## Au6 Rb4 S5 [P6̄2c]
r²SCAN+rVV10 results
number of 4p electrons per rubidium atom in filled states: 6.0
barycentre of the filled part of the Rb 4p band referenced to the valence band edge E_v: -10.43 eV
number of 5d electrons per gold atom in filled states: 9.6
barycentre of the filled part of the Au 5d band referenced to the valence band edge E_v: -2.96 eV
number of 3p electrons per sulfur atom in filled states: 4.9
barycentre of the filled part of the S 3p band referenced to the valence band edge E_v: -2.55 eV

## Hf2 Pt4 Sb4 Zr1 [I4̄2m], holes
HSE06 with spin–orbit coupling results
highest power factor normalised by the relaxation time at 300 K: 13 ×10¹⁰ W/(m K² s)
highest power factor normalised by the relaxation time at 600 K: 33 ×10¹⁰ W/(m K² s)
highest power factor normalised by the relaxation time at 900 K: 49 ×10¹⁰ W/(m K² s)

## Mo9 Ni1 Si6 [I4̄2m]
r²SCAN+rVV10 results
mean atomic volume: 13.8 Å³ per atom

## Ga1 Ni6 Se2 [I4mm]
DFT-r2SCAN results
stiffness coefficient c11: 202 GPa
stiffness coefficient c12: 89.3 GPa
stiffness coefficient c13: 101 GPa
stiffness coefficient c33: 205 GPa
stiffness coefficient c44: 65.3 GPa
stiffness coefficient c66: 72.4 GPa

## Ba1 Cu1 F1 Se1 [P4/nmm]
optB86b-vdW results
lattice parameter a: 4.220 angstrom
c-axis length: 9.058 angstrom
experiment: a = 4.239, c = 9.122 Å

## Na1 O4 Pt1 Rh1 [Imma]
DFT-HSE06 results
theoretical E_g (direct): 2.88 eV
theoretical band gap including spin-orbit coupling: 2.90 eV
theoretical SOC-corrected minimum direct gap: 2.90 eV

## FeMn4In5 [P4/mmm]
PBEsol+DMFT results
theoretical band-gap energy: 0.00 eV

## Ba3 Be1 O32 P8 V4 [P1]
r²SCAN+U results
mean atomic volume: 13.4 Å³ per atom

## non-crystalline Sn-Si-In-O (cation ratio Sn:Si:In = 65:25:10)
r²SCAN+rVV10 results
remark: a learned potential made the glass
c_v (harmonic, 100 K): 0.170 J/(g K)
c_v (harmonic, 150 K): 0.254 J/(g K)
c_v (harmonic, 200 K): 0.322 J/(g K)
c_v (harmonic, 250 K): 0.374 J/(g K)
c_v (harmonic, 300 K): 0.414 J/(g K)
c_v (harmonic, 400 K): 0.469 J/(g K)

## Ba3Sr4In4 [Immm]
DFT-r2SCAN results
N_5d(E_F) of Ba in states/(eV·Ba atom): 0.54
N_4d(E_F) of Sr in states/(eV·Sr atom): 0.47
N_5s(E_F) of In in states/(eV·In atom): 0.014
N_5p(E_F) of In in states/(eV·In atom): 1.18

## C9H18Cu2N7 [P-1]
r²SCAN+rVV10 shifted to the HSE06 gap results
n_∞: 1.65
high-frequency dielectric constant: 2.73
n at 589 nm: 1.68
Δn(λ → ∞): 0.086
double refraction for 589 nm light: 0.090
Abbe coefficient: 38

## ordered GeTe₀.₈S₀.₂ [Imm2], S-site vacancy (V_S)
r²SCAN+rVV10 with HSE06 band edges results
remark: further charges may be stable
(-/0) thermodynamic transition level above the valence band edge: 0.00 eV
(-/0) thermodynamic transition level below the conduction band edge: 0.55 eV
(2-/-) thermodynamic transition level above the valence band edge: 0.00 eV
(2-/-) thermodynamic transition level below the conduction band edge: 0.55 eV

## Co1 F6 Pt1 [P3̄1c], at 300 K
r²SCAN+U results
median free path ℓ of the phonons that carry heat: 27 nm
median v_g of heat-carrying phonons: 2.2 km s⁻¹
τ_median of heat-conducting phonons: 11 ps

## K5Mo4O14F [C2/c]
r²SCAN shifted to the HSE06 gap results
direct optical absorption onset E_onset at 1 μm⁻¹: 5.38 eV
theoretical absorption edge offset above E_g: 0.11 eV
direct optical absorption onset E_onset at 10 μm⁻¹: 5.52 eV
α_dir(589 nm): 0.00 per μm
theoretical maximum power conversion efficiency of a 0.5 μm thick solar cell from direct absorption: 0.0 %

## Mg14 Sn1 Zr1 [P6̄m2]
DFT-r2SCAN results
V_zz(Sn): -3.15 ×10²¹ V/m²
EFG asymmetry parameter η at the Sn site: 0.00

## B4 Gd1 Mo1 [Pbam]
DFT-r2SCAN results
shear modulus: 197 GPa
tensile modulus: 454 GPa
transverse contraction ratio: 0.15
D_calc: 7.65 g/cc
modulus of hydrostatic compression: 217 GPa
universal elastic anisotropy (A_U): 0.06

## ordered HfSe₁.₅S₀.₅ [P3̄m1], at 300 K
r²SCAN+rVV10 results
lattice heat conductivity: 7.8 W m⁻¹ K⁻¹
lattice thermal conductivity κ_l in the absence of isotopic disorder: 7.8 W m⁻¹ K⁻¹
polycrystalline lattice thermal conductivity (100 nm grain size): 3.9 W m⁻¹ K⁻¹
lattice thermal diffusivity α_L: 4.9 mm²/s
isochoric heat capacity per unit volume: 1.59 MJ/(m³ K)
heat-capacity-weighted anharmonic linewidth-to-frequency ratio in percent: 2.9

## Ag1 Se8 Y5 [F4̄3m]
r²SCAN+rVV10 and r²SCAN results
stiffness coefficient c11: 68.7 GPa
stiffness coefficient c12: 52.3 GPa
stiffness coefficient c44: 19.6 GPa

## C₁₃H₁₁FeN₂O₉ [P1̄]
r²SCAN+rVV10 results
number of 2p electrons per carbon atom in filled states: 2.6
barycentre of the filled part of the C 2p band referenced to the valence band edge E_v: -5.30 eV
number of 2p electrons per oxygen atom in filled states: 4.8
barycentre of the filled part of the O 2p band referenced to the valence band edge E_v: -3.42 eV

## C1 Ge2 La2 Mn2 [C2/m]
DFT-r2SCAN results
bulk modulus K: 81 GPa

## non-crystalline Al-Si-Ta-O (cation ratio Al:Si:Ta = 61:26:13)
r²SCAN+rVV10 results
remark: a learned potential made the glass
mean Born charge of Al: 2.88 e
mean Born charge of O: -1.84 e
mean Born charge of Si: 3.29 e
mean Born charge of Ta: 4.87 e

## Mo4 Pd4 Ti3 V1 [P1̄]
DFT-PBEsol results
mean atomic volume: 14.9 Å³ per atom

## Li1 N9 Na2 [C2/m]
DFT-r2SCAN results
CBM effective mass: 1.24 m_0

## TlRhF4 [C2/c]
DFT-r2SCAN results
ΔE_f: -1.90 eV/atom